Simulation summary

a-B0.5Si0.5O1.75 by r²SCAN+rVV10 (remark: a learned potential made the glass; the cells have voids) → longitudinal wave velocity 4.45 km/s, shear wave velocity 2.70 km/s
Laves phase Bi2Cs by revPBE → longitudinal wave velocity vl 2.20 km/s, shear wave velocity 1.12 km/s, Debye temp. 108 K [experiment: Debye temperature = 123 K (single crystal, calorimetric, low-temperature specific heat)]
a-Al0.32P0.23Si0.23B0.22O1.84 by r²SCAN+rVV10 (remark: a learned potential made the glass) → longitudinal wave velocity 5.51 km/s, shear wave velocity 3.22 km/s
Ni3Sn-type Mg0.75Cd0.25 by MS2 → longitudinal wave velocity vl 4.55 km/s, shear wave velocity 2.50 km/s, Debye temp. 299 K [experiment: Debye temperature = 290 K (calorimetric, low-temperature limit)]
amorphous silicon boron calcium oxynitride (B/(Si+B+Ca) = 0.13, Ca/(Si+B+Ca) = 0.09, N/(N+O) = 0.1) by r²SCAN+rVV10 (remark: a learned potential made the glass) → longitudinal wave velocity 6.06 km/s, shear wave velocity 3.57 km/s
FeSi2 (Cmce) by RPBE → longitudinal wave velocity vl 8.33 km/s, shear wave velocity 5.05 km/s, Debye temp. 712 K [experiment: Debye temperature = 630 K (0 K, calorimetric, heat capacity)]
orthorhombic cesium tetrachlorocuprate (Pnma) by SCAN → longitudinal wave velocity vl 2.53 km/s, shear wave velocity 1.25 km/s, Debye temp. 129 K
rhombohedral antimony (R-3m) by SCAN → longitudinal wave velocity vl 3.69 km/s, shear wave velocity 2.14 km/s, Debye temp. 218 K [experiment: longitudinal speed of sound = 3.14 km/s (298 K), transverse speed of sound = 1800 m/s, or 1.8 km/s (α-As type), Debye temperature = 204 K (calorimetric, heat capacity fit)]
1T-nickel ditelluride (P-3m1) by LDA → longitudinal wave velocity vl 3.81 km/s, shear wave velocity 2.07 km/s, Debye temp. 243 K
amorphous silicon boron oxynitride (B/(Si+B) = 0.06, N/(N+O) = 0.35) by r²SCAN+rVV10 (remark: a learned potential made the glass; the cells have voids) → longitudinal wave velocity 7.46 km/s, shear wave velocity 4.33 km/s
L12 Rh3Zr by BLYP → longitudinal wave velocity vl 5.50 km/s, shear wave velocity 3.01 km/s, Debye temp. 393 K [experiment: Debye temperature = 436 K (calorimetric)]
a-B0.57Mg0.31Si0.12O1.41 by r²SCAN+rVV10 (remark: a learned potential made the glass) → longitudinal wave velocity 5.94 km/s, shear wave velocity 3.22 km/s
rutile CrO2 (P42/mnm) by vdW-DF2 → longitudinal wave velocity vl 8.80 km/s, shear wave velocity 4.86 km/s, Debye temp. 734 K